Simulation summary

With r2SCAN, we obtain for RbNi(CN)2Cl in I4/mmm a C–N nearest-neighbor distance of 1.16 Å, a Ni–C nearest-neighbor distance of 1.82 Å, a Ni–N nearest-neighbor distance of 2.00 Å, a Ni–Cl nearest-neighbor distance of 2.47 Å and a Rb–Cl nearest-neighbor distance of 3.54 Å. With r²SCAN+rVV10, we obtain for Sm2Rh2Cu in Immm a mean formation energy of a set of vacancies of 1.74 eV. With LDA, we obtain for BaPbO3 in R3m a lowest zone-center optical phonon frequency (negative if imaginary) of 51.40 cm⁻¹. Calculations on P63/mmc WSe2 (0001) covered by P63/mmc La (0001) with r²SCAN+rVV10 yield a shortest film–substrate distance of 3.03 Å and an interfacial dipole energy of -0.805 eV. With r²SCAN+U, we obtain for Na2NiVF7 in Imma a ΔE_hull of 7 meV per atom and a calculated density of 3.48 g/cm3. With r2SCAN, we obtain for CaWB3 (100) in P21/m (a half layer of B termination above Ca) a work function Φ of 2.96 eV. With r²SCAN+rVV10 with HSE06 band edges, we obtain for substitutional fluorine on the oxygen site in C17H17ClN2O3 in P-1 (2i site at (0.21, 0.91, 0.35)) a (+/0) thermodynamic transition level above the valence band edge of 1.01 eV, a (+/0) thermodynamic transition level below the conduction band edge of 2.47 eV, a (0/-) thermodynamic transition level above the valence band edge of 2.05 eV and a (0/-) thermodynamic transition level below the conduction band edge of 1.43 eV. Calculations on IrRu5 in Cmmm (at 12 GPa) with MS0 yield a near-Fermi-level density of states (DOS, window half-width ≈ 0.2 eV) of 0.898 states/eV per atom. Calculations on Hf3Zr2Ni2 in C2/m with r2SCAN yield a real part ε_1 of the complex permittivity for 633 nm light of -3.0 and an imaginary part of the dielectric constant at a wavelength of 633 nm of 22. Calculations on Pb2HfSnO6 in Fm-3m with HISS yield a theoretical E_g of 4.30 eV. With r2SCAN, we obtain for BaCuScSeS2 in Cmcm a vibrational free energy at 50 K of 30 meV per atom, a vibrational free energy at 100 K of 26 meV per atom, a vibrational free energy at 200 K of 6 meV per atom, a vibrational free energy at 298 K of -25 meV per atom, a vibrational free energy at 600 K of -162 meV per atom and a vibrational free energy at 1000 K of -404 meV per atom. With r2SCAN, we obtain for La2Co3Ge in R-3m a ΔE_f of -0.13 eV per atom. With GFN1-xTB (tight binding), we obtain for Nb2Mo3Se10 in Cm (remark: doubtful: it relaxed to a cell whose proportions differ from the given one's by over 8%) a V/N of 18.7 Å3/atom. With r²SCAN+rVV10, we obtain for RbCdAuS2 in Pcca a K/μ of 2.86, a compressional wave velocity of 2.53 km s⁻¹, a sound velocity v_T (shear mode) of 1.24 km s⁻¹, a Debye velocity of 1.39 km s⁻¹, a Debye characteristic temperature of 139 K and a minimum lattice thermal conductivity κ_min of 0.31 W m-1 K-1. Calculations on Zr2FeGe in P21/m with r²SCAN + spin-orbit coupling yield a MCA constant of 0.78 MJ/m³ and a magnetocrystalline energy of 0.36 meV per magnetic atom. With PBEsol, we obtain for IrAsS in P213 (using the IrSbS cell parameters) a lowest zone-center optical phonon frequency (negative if imaginary) of 108.8 cm⁻¹, a direction-averaged optical dielectric constant of 17.49, an orientationally averaged refractive index in the long-wavelength limit of 4.183 and a birefringence n_∥ − n_⊥ relative to the optic axis of 0.000. With r2SCAN, we obtain for Ba2AgAu4In3 in P-4m2 an interband contribution to ε_2 at 3 eV of 4.5 and an interband contribution to ε_2 at 5 eV of 5.9. With r²SCAN+U+rVV10, we obtain for MnBr3 in P-1 a net magnetic moment μ of 0.00 μB per atom. Calculations on CsRb2CdCl5 in I4/mcm with r²SCAN+rVV10 yield an n-type DOS effective mass of 0.55 m_e, a CB effective density of states at room temperature of 1e+19 cm^-3, an energy distance from the lowest conduction band to the next of 0.95 eV, a hole effective mass of 6.6 m_e, an effective hole mass for density of states calculations of 7.8 m_e and a valence-band effective DOS at room temperature of 5.4e+20 cm^-3. Measurements on YbCl2 (Pbca) find a volume of 25.61 Å³/atom (diffraction). Calculations on YbCl2 in Pbca with LAK yield a V/N of 25.3 Å3/atom. Calculations on Ti2FeRuCo2Al2 in P-4m2 with PBEsol yield a bulk modulus B_0 of 212 GPa. Calculations on HoAu3Al7 in R-3c with r2SCAN yield a 450 nm reflectance of 58 %, a 550 nm reflectance of 58 %, a 633 nm reflectance of 59 % and a 650 nm reflectance of 58 %. Calculations on YZr3N4 in Cmmm with r2SCAN yield an elastic tensor component C44 of 142 GPa, an elastic tensor component C55 of 194 GPa and an elastic tensor component C66 of 142 GPa. Calculations on Y2Se3 in Fddd with r²SCAN + spin-orbit coupling yield a spin-orbit splitting energy Δ_0 of the valence band of 0.42 eV, a magnitude of the valence-band spin splitting of 0.00 meV, a k-linear spin-splitting coefficient of the valence band of 0.00 eV Å, a spin-splitting energy ΔE (CB) of 0.00 meV and a spin-splitting coefficient α for conduction electrons of 0.00 eV Å. Calculations on VIr2Pd in Ama2 with r2SCAN yield a colour parameter L* of 86, an a* (CIELAB colour) of -1, a b* value of -2 and a chroma (C*_ab) of 2. Calculations on C8H7ClFNO in Cc with r²SCAN+rVV10 yield an n-type DOS effective mass of 6.8 m_e, a CB effective density of states at room temperature of 4.5e+20 cm^-3, an energy distance from the lowest conduction band to the next of 0.01 eV, a hole effective mass of 8.1 m_e, an effective hole mass for density of states calculations of 10 m_e and a valence-band effective DOS at room temperature of 7.9e+20 cm^-3. With r2SCAN, we obtain for Mn4FeCo10Ge5 in R-3m a saturation magnetic polarisation J_s of 1.32 T and a spin polarisation P(E_F) of 89 %. Calculations on ordered Zr0.5Ti0.5Fe in Fm-3m with r2SCAN yield a colour parameter L* of 77, an a* (CIELAB colour) of -1, a b* value of 0.00 and a chroma (C*_ab) of 1. Calculations on Ba2Hf7O16 in R-3 with HSE06 yield a theoretical E_g (direct) of 5.93 eV, a theoretical SOC-corrected band gap of 5.71 eV and a theoretical min. direct gap (incl. SOC) of 5.92 eV. With r²SCAN+rVV10, we obtain for MnSbSiO8 in C2221 a theoretical E_g of 0.98 eV. With HSE06, we obtain for BaCe2O4 in Cmcm a net magnetic moment μ of 0.29 μB per atom. Calculations on BiFe2SbO6 in Cmc21 with r²SCAN+U yield a ΔE_f of -1.52 eV per atom.